Calculated properties

| crystal | symmetry | system | theory | remark | result | measured |
|---|---|---|---|---|---|---|
| tetragonal ZnGeP<sub>2</sub> | P-4m2 | - | r²SCAN | - | lattice constant a 3.806 Å; length of lattice vector c 5.483 Å; volumetric mass density 4.180 g/cm3; mean nearest-neighbour distance 2.341 Å | ZnGeP2 (chalcopyrite, I-42d): density = 4.17 g/cm³ |
| tetragonal LiBa<sub>4</sub>Ga<sub>5</sub>Se<sub>12</sub> | P-42<sub>1</sub>c | - | r2SCAN+D3 | - | lattice constant a 13.612 Å; length of lattice vector c 6.522 Å | a = 13.591, c = 6.515 Å (93 K, diffraction) |
| hexagonal Pd<sub>2</sub>Si | P-62m | - | r2SCAN+D3 | - | lattice constant a 6.446 Å; length of lattice vector c 3.468 Å | a = 6.49, c = 3.45 Å (C22 type) |
| orthorhombic CsCuZrS<sub>3</sub> | Cmcm | - | HSEsol | - | lattice constant a 3.746 Å; lattice constant b 15.264 Å; length of lattice vector c 9.738 Å | a = 3.781 Å (single crystal, 293 K, single-crystal X-ray diffraction, on the paper's own axes) |
| rhombohedral La<sub>2</sub>AuAl<sub>6</sub>Ge<sub>4</sub> | R-3m | - | r²SCAN | - | lattice constant a 4.260 Å; length of lattice vector c 53.22 Å; volumetric mass density 5.523 g/cm3; mean nearest-neighbour distance 2.652 Å; closest atom–atom distance 2.549 Å | - |
| trigonal In<sub>4</sub>NAs<sub>3</sub> | P3m1 | at 6 GPa | r²SCAN | - | lattice constant a 4.010 Å; length of lattice vector c 13.31 Å; volumetric mass density 6.253 g/cm3; mean nearest-neighbour distance 2.407 Å; minimum distance from In to its nearest neighbors 2.137 Å; largest In–ligand distance in the first coordination shell 2.579 Å | - |
| monoclinic CsKAgSb | P2<sub>1</sub>/m | -2.4% biaxial strain in the (001) plane | HSE06 | - | lattice constant a 6.440 Å; lattice constant b 6.336 Å; length of lattice vector c 7.766 Å; volumetric mass density 4.378 g/cm3; mean nearest-neighbour distance 3.202 Å; minimum distance from Cs to its nearest neighbors 3.787 Å | - |
| Cs2PbF6 | P-3m1 | at 4.5 GPa | r²SCAN | - | lattice constant a 6.204 Å; length of lattice vector c 4.734 Å; volumetric mass density 6.176 g/cm3; mean nearest-neighbour distance 2.257 Å; minimum distance from F to its nearest neighbors 2.067 Å; largest F–ligand distance in the first coordination shell 2.067 Å | - |
| trigonal NbPt<sub>4</sub>Se<sub>8</sub>Te<sub>2</sub> | P3m1 | +2.4% biaxial strain in the (0001) plane | r2SCAN+D3(BJ) | - | lattice constant a 3.822 Å; length of lattice vector c 26.67 Å; volumetric mass density 8.664 g/cm3; mean nearest-neighbour distance 2.579 Å; minimum distance from Nb to its nearest neighbors 2.650 Å; largest Nb–ligand distance in the first coordination shell 2.838 Å | - |
| monoclinic CdSnAsSb | Cc | - | r²SCAN | - | lattice constant a 9.003 Å; lattice constant b 9.003 Å; length of lattice vector c 7.636 Å; volumetric mass density 5.629 g/cm3; mean nearest-neighbour distance 2.691 Å; interaxial angle β in the conventional cell 125.3 deg | - |
| rhombohedral RhPtO<sub>2</sub> | R-3m | - | r²SCAN | - | lattice constant a 3.001 Å; volumetric mass density 11.54 g/cm3; mean nearest-neighbour distance 2.003 Å; average distance between Pt and its 2 nearest neighbours 1.995 Å | - |
| Rb4Ge(P2Se6)2 | Pca21 | - | PBE | - | lattice constant a 14.986 Å; lattice constant b 7.515 Å; length of lattice vector c 24.976 Å | a = 14.188, b = 7.357, c = 24.291 Å (293 K, diffraction, on the paper's own axes) |
| Pb3O4 | Pbam | - | r²SCAN | - | lattice constant a 6.953 Å; lattice constant b 9.947 Å; length of lattice vector c 3.449 Å; volumetric mass density 9.544 g/cm3; mean nearest-neighbour distance 2.227 Å | Pb3O4 (minium, P42/mbc): density = 9100 kg/m³ |
| hexagonal Hf<sub>2</sub>ZnN | P6<sub>3</sub>/mmc | at 3 GPa | r²SCAN | - | lattice constant a 3.203 Å; length of lattice vector c 13.72 Å; volumetric mass density 11.89 g/cm3; mean nearest-neighbour distance 2.386 Å; minimum distance from Zn to its nearest neighbors 2.870 Å; largest Zn–ligand distance in the first coordination shell 3.203 Å | - |
| LaRu4Sb12 | Im-3 | - | r2SCANh | - | lattice constant a 9.300 Å | a = 9.278 Å (filled skutterudite) |
| orthorhombic LiMnO<sub>2</sub> | Fddd | Cd<sub>Li</sub> defect, 1 in 8 | HSE06 | - | lattice constant a 8.167 Å; lattice constant b 8.189 Å; length of lattice vector c 9.232 Å; average distance from the dopant site to its 6 nearest neighbors 2.257 Å; relative change in volume per atom 4.797 % | - |
| hexagonal MgZr<sub>4</sub>InC<sub>2</sub> | P-6m2 | Sn<sub>In</sub> defect, 1 in 4 | r²SCAN | - | lattice constant a 3.349 Å; length of lattice vector c 15.44 Å; average distance from the dopant site to its 12 nearest neighbors 3.257 Å; relative change in volume per atom -0.216 % | - |
| vacancy-ordered double perovskite Cs<sub>2</sub>TeI<sub>6</sub> | - | - | LAK | - | lattice constant a 11.937 Å | a = 11.7 Å |
| CaSiF6 | R-3 | -2% uniaxial strain along [0001] | HSE06 | doubtful: the pseudopotential, basis or grid may have caused an error | lattice constant a 5.519 Å; volumetric mass density 2.565 g/cm3 | unstrained CaSiF6 (R-3): a = 5.35, c = 13.583 Å (laboratory powder X-ray diffraction); unstrained CaSiF6 (phase not stated): density = 2.66 g/cm³ (291 K) |
| Ba₂LaRuO₆ | R3̄, rhombohedral | Al_Ru center, 1-in-4 replacement | r²SCAN | not the ground state | lattice constant a 6.058 Å; length of lattice vector c 14.68 Å; average distance from the dopant site to its 6 nearest neighbors 1.954 Å; relative change in volume per atom -0.882 % | - |
| tetragonal AgCd<sub>2</sub>AlSe<sub>4</sub> | I-42m | - | r²SCAN | - | lattice constant a 6.075 Å; length of lattice vector c 11.57 Å | - |
| rhombohedral KHF<sub>2</sub> | R-3m | - | r²SCAN | - | lattice constant a 4.057 Å; length of lattice vector c 14.32 Å; volumetric mass density 1.906 g/cm3; mean nearest-neighbour distance 1.516 Å | KHF2 (I4/mcm): density = 2.37 g/cm³ |
| tetragonal VWRh<sub>6</sub> | P4/mmm | - | r²SCAN | - | lattice constant a 5.380 Å; length of lattice vector c 3.806 Å; volumetric mass density 12.85 g/cm3; mean nearest-neighbour distance 2.682 Å | - |
| orthorhombic LuIrCoIn | Imm2 | - | r²SCAN | - | lattice constant a 4.556 Å; lattice constant b 4.557 Å; length of lattice vector c 6.439 Å; volumetric mass density 13.44 g/cm3; mean nearest-neighbour distance 2.789 Å; average distance between Lu and its 8 nearest neighbours 2.789 Å | - |